DFT results

crystal  space group  system  theory  result  expt.
AlGaRu<sub>2</sub>  No. 123  -  PET-OMAD-S (machine-learned potential)  lowest zone-centre optic mode frequency (negative when imaginary) 134.9 1/cm; mean linear thermal expansivity at room temperature 9.359 ×10⁻⁶ K⁻¹; Grüneisen parameter at room temperature 2.025; C<sub>p</sub> at room temperature 93.08 J/(mol K); third-law entropy at 298.15 K 115.72 J/(mol K)  -
Te  R-3  -  DFT (PBEsol)  lowest zone-centre optic mode frequency (negative when imaginary) 65.43 1/cm; mean linear thermal expansivity at room temperature 12.90 ×10⁻⁶ K⁻¹; Grüneisen parameter at room temperature 0.660; C<sub>p</sub> at room temperature 24.72 J/(mol K); third-law entropy at 298.15 K 49.27 J/(mol K)  Te (P3121): linear thermal expansion coefficient = 17.2 10⁻⁶/K (273 to 373 K), heat capacity = 25.07 J/(mol K) (300 K), standard entropy = 49.7 J/(mol K) (298.15 K, evaluated compilation); Te (trigonal, P3121): Grüneisen parameter = 0.83 (298 K)
RuCuAl2  Fm-3m  -  r2SCAN meta-GGA  lowest zone-centre optic mode frequency (negative when imaginary) 161.3 1/cm; mean linear thermal expansivity at room temperature 10.56 ×10⁻⁶ K⁻¹; Grüneisen parameter at room temperature 1.966; C<sub>p</sub> at room temperature 92.72 J/(mol K); third-law entropy at 298.15 K 111.20 J/(mol K)  -
Al<sub>2</sub>NiTi  No. 123  -  DFT (PBEsol)  lowest zone-centre optic mode frequency (negative when imaginary) 152.0 1/cm; mean linear thermal expansivity at room temperature 11.60 ×10⁻⁶ K⁻¹; Grüneisen parameter at room temperature 1.779; C<sub>p</sub> at room temperature 92.04 J/(mol K); third-law entropy at 298.15 K 103.48 J/(mol K)  -
Heusler AlRu<sub>2</sub>Ta  No. 225  -  r2SCAN meta-GGA  lowest zone-centre optic mode frequency (negative when imaginary) 179.2 1/cm; mean linear thermal expansivity at room temperature 5.611 ×10⁻⁶ K⁻¹; Grüneisen parameter at room temperature 1.703; C<sub>p</sub> at room temperature 91.32 J/(mol K); third-law entropy at 298.15 K 105.88 J/(mol K)  -
AlSc<sub>4</sub>YN<sub>6</sub>  No. 164  -  PET-OMAD-S (machine-learned potential)  lowest zone-centre optic mode frequency (negative when imaginary) 104.4 1/cm; mean linear thermal expansivity at room temperature 8.592 ×10⁻⁶ K⁻¹; Grüneisen parameter at room temperature 1.774; C<sub>p</sub> at room temperature 233.5 J/(mol K); third-law entropy at 298.15 K 203.9 J/(mol K)  -
Mg<sub>2</sub>Ca<sub>6</sub>O  No. 225  -  r2SCAN meta-GGA  lowest zone-centre optic mode frequency (negative when imaginary) 44.88 1/cm; mean linear thermal expansivity at room temperature 19.23 ×10⁻⁶ K⁻¹; Grüneisen parameter at room temperature 1.276; C<sub>p</sub> at room temperature 223.11 J/(mol K); third-law entropy at 298.15 K 315.45 J/(mol K)  -
A15 SnMo<sub>3</sub>  -  -  PET-OMAD-S (machine-learned potential)  lowest zone-centre optic mode frequency (negative when imaginary) 112.4 1/cm; mean linear thermal expansivity at room temperature 6.685 ×10⁻⁶ K⁻¹; Grüneisen parameter at room temperature 1.881; C<sub>p</sub> at room temperature 94.12 J/(mol K); third-law entropy at 298.15 K 119.04 J/(mol K)  -
Mg<sub>5</sub>CaAs<sub>4</sub>  No. 164  -  PET-OMAD-S (machine-learned potential)  lowest zone-centre optic mode frequency (negative when imaginary) 63.15 1/cm; mean linear thermal expansivity at room temperature 16.63 ×10⁻⁶ K⁻¹; Grüneisen parameter at room temperature 1.462; C<sub>p</sub> at room temperature 237.2 J/(mol K); third-law entropy at 298.15 K 322.5 J/(mol K)  -
WNi2  P6/mmm  -  DFT (PBEsol)  lowest zone-centre optic mode frequency (negative when imaginary) 101.3 1/cm; mean linear thermal expansivity at room temperature 7.774 ×10⁻⁶ K⁻¹; linear thermal expansion coefficient perpendicular to the c axis at room temperature 8.153 ×10⁻⁶ K⁻¹; linear thermal expansion coefficient parallel to the c axis at room temperature 7.018 ×10⁻⁶ K⁻¹; Grüneisen parameter at room temperature 2.005; C<sub>p</sub> at room temperature 71.46 J/(mol K)  -
PbAg2Se2  P-3m1  -  PET-OMAD-S (machine-learned potential)  lowest zone-centre optic mode frequency (negative when imaginary) 54.74 1/cm; mean linear thermal expansivity at room temperature 22.60 ×10⁻⁶ K⁻¹; linear thermal expansion coefficient perpendicular to the c axis at room temperature 29.45 ×10⁻⁶ K⁻¹; linear thermal expansion coefficient parallel to the c axis at room temperature 8.883 ×10⁻⁶ K⁻¹; Grüneisen parameter at room temperature 2.281; C<sub>p</sub> at room temperature 128.25 J/(mol K)  -
RuMoV<sub>2</sub>  No. 225  -  r2SCAN meta-GGA  lowest zone-centre optic mode frequency (negative when imaginary) 198.7 1/cm; mean linear thermal expansivity at room temperature 6.066 ×10⁻⁶ K⁻¹; Grüneisen parameter at room temperature 1.703; C<sub>p</sub> at room temperature 92.80 J/(mol K); third-law entropy at 298.15 K 103.76 J/(mol K)  -
pyrite-type GeN2  Pa-3  -  DFT (PBEsol)  lowest zone-centre optic mode frequency (negative when imaginary) 215.9 1/cm; mean linear thermal expansivity at room temperature 5.070 ×10⁻⁶ K⁻¹; Grüneisen parameter at room temperature 1.332; C<sub>p</sub> at room temperature 45.93 J/(mol K); third-law entropy at 298.15 K 33.48 J/(mol K)  -
Mg<sub>3</sub>BN<sub>3</sub> (magnesium boronitride)  No. 123  at 10 GPa  PET-OMAD-S (machine-learned potential)  lowest zone-centre optic mode frequency (negative when imaginary) 157.1 1/cm; mean linear thermal expansivity at room temperature 6.229 ×10⁻⁶ K⁻¹; linear thermal expansion coefficient perpendicular to the c axis at room temperature 7.853 ×10⁻⁶ K⁻¹; linear thermal expansion coefficient parallel to the c axis at room temperature 2.982 ×10⁻⁶ K⁻¹; Grüneisen parameter at room temperature 1.066; C<sub>p</sub> at room temperature 119.42 J/(mol K)  -
TiSi<sub>2</sub>C<sub>3</sub>  No. 156  -  r2SCAN meta-GGA  lowest zone-centre optic mode frequency (negative when imaginary) 141.9 1/cm; mean linear thermal expansivity at room temperature 2.423 ×10⁻⁶ K⁻¹; linear thermal expansion coefficient perpendicular to the c axis at room temperature 2.335 ×10⁻⁶ K⁻¹; linear thermal expansion coefficient parallel to the c axis at room temperature 2.599 ×10⁻⁶ K⁻¹; Grüneisen parameter at room temperature 0.660; C<sub>p</sub> at room temperature 90.42 J/(mol K)  -
Al<sub>4</sub>AsSb<sub>3</sub>  No. 156  -  DFT (PBEsol)  lowest zone-centre optic mode frequency (negative when imaginary) 39.57 1/cm; mean linear thermal expansivity at room temperature 3.390 ×10⁻⁶ K⁻¹; linear thermal expansion coefficient perpendicular to the c axis at room temperature 3.593 ×10⁻⁶ K⁻¹; linear thermal expansion coefficient parallel to the c axis at room temperature 2.983 ×10⁻⁶ K⁻¹; Grüneisen parameter at room temperature 0.424; C<sub>p</sub> at room temperature 181.52 J/(mol K)  -